SnP3 (R-3m) by PBEsol, at 300 K with vibrations -> V(300 K) from PBEsol including phonons 20.47 Å³/atom [experimental value: volume = 20.65 Å³/atom (diffraction)]
C14 HfAl2 (P63/mmc) by PBEsol, at 300 K with vibrations -> V(300 K) from PBEsol including phonons 17.10 Å³/atom
Nb₃AuZn intermetallic (#198) by PBEsol, at 300 K with vibrations -> V(300 K) from PBEsol including phonons 16.65 Å³/atom
rock-salt scandium antimonide by PBEsol, at 300 K with vibrations -> V(300 K) from PBEsol including phonons 24.70 Å³/atom [experimental value: volume = 25.05 Å³/atom (diffraction)]
TiMo₃B₄ (titanium molybdenum boride) (#38) by PBEsol, at 300 K with vibrations -> V(300 K) from PBEsol including phonons 10.20 Å³/atom
Zr5CuSb3 (P63/mcm) by PBEsol, at 300 K with vibrations -> V(300 K) from PBEsol including phonons 20.33 Å³/atom
LaYB4C4 (P4/m) by PBEsol, at 300 K with vibrations -> V(300 K) from PBEsol including phonons 10.80 Å³/atom
DyPdBi intermetallic (#216) by PBEsol, at 300 K with vibrations -> V(300 K) from PBEsol including phonons 24.35 Å³/atom